Simulation summary

crystal & space group & method & result & expt. \\
\hline
Y3RuPt2 & Cmmm & DFT-r2SCAN & energy above the hull (EAH) 37 meV per atom; cohesive energy 5.98 eV/atom; density of states at the Fermi level 0.49 per eV per atom; band value of the electronic specific heat coefficient 6.90 mJ/(mol K²); crystal density 10.21 g/cm3; SOC-corrected formation energy -0.954 eV/atom & - \\
LaY$_{3}$Ni$_{8}$ & R3m & DFT-r2SCAN & energy above the hull (EAH) 16 meV per atom; cohesive energy 4.79 eV/atom; density of states at the Fermi level 0.37 per eV per atom; band value of the electronic specific heat coefficient 10.6 mJ/(mol K²); crystal density 7.89 g/cm3 & - \\
Zn$_{5}$Al & P4/mmm & DFT-r2SCAN & energy above the hull (EAH) 32 meV per atom; cohesive energy 1.79 eV/atom; density of states at the Fermi level 0.25 per eV per atom; band value of the electronic specific heat coefficient 3.60 mJ/(mol K²); crystal density 6.69 g/cm3 & - \\
Sc13Sn2 & P-1 & DFT-r2SCAN & energy above the hull (EAH) 78 meV per atom; cohesive energy 4.12 eV/atom; density of states at the Fermi level 1.05 per eV per atom; band value of the electronic specific heat coefficient 37.2 mJ/(mol K²); crystal density 3.75 g/cm3; SOC-corrected formation energy -0.194 eV/atom & - \\
LiEu$_{3}$(SO$_{4}$)$_{4}$ & Pm & DFT-r2SCAN & energy above the hull (EAH) 0.0 meV per atom; cohesive energy 4.99 eV/atom; density of states at the Fermi level 0.63 per eV per atom; band value of the electronic specific heat coefficient 35.8 mJ/(mol K²); crystal density 4.75 g/cm3 & - \\
Y2ZrCu4Si4 & Immm & DFT-r2SCAN & energy above the hull (EAH) 38 meV per atom; cohesive energy 5.02 eV/atom; density of states at the Fermi level 0.29 per eV per atom; band value of the electronic specific heat coefficient 7.6 mJ/(mol K²); crystal density 5.98 g/cm3 & - \\
LaY$_{7}$Sc$_{2}$ & Immm & DFT-r2SCAN & energy above the hull (EAH) 65 meV per atom; cohesive energy 4.02 eV/atom; density of states at the Fermi level 1.25 per eV per atom; band value of the electronic specific heat coefficient 29.4 mJ/(mol K²); crystal density 4.38 g/cm3 & - \\
Fe$_{5}$Ga$_{2}$Si & I4/mmm & DFT-r2SCAN & energy above the hull (EAH) 46 meV per atom; cohesive energy 4.33 eV/atom; density of states at the Fermi level 0.54 per eV per atom; band value of the electronic specific heat coefficient 10.24 mJ/(mol K²); crystal density 7.58 g/cm3 & - \\
Fr$_{4}$RbBr$_{4}$ & I4/m & r2SCAN+rVV10 & energy above the hull (EAH) 71 meV per atom; density of states at the Fermi level 0.17 per eV per atom; band value of the electronic specific heat coefficient 3.60 mJ/(mol K²); crystal density 4.48 g/cm3; SOC-corrected formation energy -1.711 eV/atom & - \\
Hf$_{6}$C$_{3}$ON$_{2}$ & C2/m & DFT-r2SCAN & energy above the hull (EAH) 38 meV per atom; cohesive energy 7.80 eV/atom; density of states at the Fermi level 0.22 per eV per atom; band value of the electronic specific heat coefficient 6.2 mJ/(mol K²); crystal density 13.17 g/cm3; SOC-corrected formation energy -1.674 eV/atom & - \\
Cu$_{3}$FeCr$_{8}$Se$_{16}$ & P$\bar{4}$m2 & DFT-r2SCAN & energy above the hull (EAH) 1 meV per atom; cohesive energy 3.74 eV/atom; density of states at the Fermi level 0.23 per eV per atom; band value of the electronic specific heat coefficient 15.4 mJ/(mol K²); crystal density 5.67 g/cm3 & - \\
Zr5Te8 & C2/m & r2SCAN+rVV10 & energy above the hull (EAH) 0.0 meV per atom; cohesive energy 4.92 eV/atom; density of states at the Fermi level 0.44 per eV per atom; band value of the electronic specific heat coefficient 13.5 mJ/(mol K²); crystal density 6.49 g/cm3; SOC-corrected formation energy -1.072 eV/atom & - \\
Sc$_{5}$Al$_{2}$Bi$_{2}$ & Cmce & DFT-r2SCAN & energy above the hull (EAH) 0.0 meV per atom; cohesive energy 4.17 eV/atom; density of states at the Fermi level 0.57 per eV per atom; band value of the electronic specific heat coefficient 12.06 mJ/(mol K²); crystal density 5.44 g/cm3; SOC-corrected formation energy -0.611 eV/atom & - \\
MnGe & C2/m & DFT-r2SCAN & energy above the hull (EAH) 53 meV per atom; cohesive energy 3.66 eV/atom; density of states at the Fermi level 0.33 per eV per atom; band value of the electronic specific heat coefficient 1.54 mJ/(mol K²); crystal density 6.54 g/cm3 & MnGe (P213): Sommerfeld coefficient = 16 mJ/(mol K²) \\
Ti$_{2}$CuZn & P4/mmm & DFT-r2SCAN & energy above the hull (EAH) 50 meV per atom; cohesive energy 3.84 eV/atom; density of states at the Fermi level 0.67 per eV per atom; band value of the electronic specific heat coefficient 6.32 mJ/(mol K²); crystal density 6.24 g/cm3 & - \\
Cs2Tl2Sb & C2/c & r2SCAN+rVV10 & energy above the hull (EAH) 33 meV per atom; cohesive energy 2.17 eV/atom; density of states at the Fermi level 0.07 per eV per atom; band value of the electronic specific heat coefficient 0.80 mJ/(mol K²); crystal density 6.30 g/cm3; SOC-corrected formation energy -0.373 eV/atom & - \\